What is the first electron affinity of xenon? It is zero or negative, since the atom doesn't bind an extra electron.

The first electron affinity of the cesium atom is 0.47 eV.

For barium, the first electron affinity is 0.14 eV.

Lanthanum has a first electron affinity of 0.56 eV.

The measured first electron affinity of cerium is 0.60 eV.

What is the first electron affinity of praseodymium? It is 0.11 eV.